1. LaCoPO in P4/nmm: r2SCAN meta-GGA interband contribution to ε2 at 0.5 eV 0.90, interband contribution to ε2 at 0.75 eV 0.82, interband contribution to ε2 at 1 eV 3.9, interband contribution to ε2 at 1.25 eV 6.6, interband contribution to ε2 at 1.5 eV 9.1, interband contribution to ε2 at 2 eV 8.6
2. AgInTe2 (silver indium telluride) in P-4m2: HSE06 hybrid DFT calculated lowest direct bandgap 0.69 eV, calculated band gap including spin-orbit coupling 0.45 eV, calculated direct gap Eg,dir with spin-orbit coupling included 0.45 eV; vs expt.: AgInTe2 (I-42d): smallest direct gap 1.12 eV (300 K, absorption), band gap 0.96 eV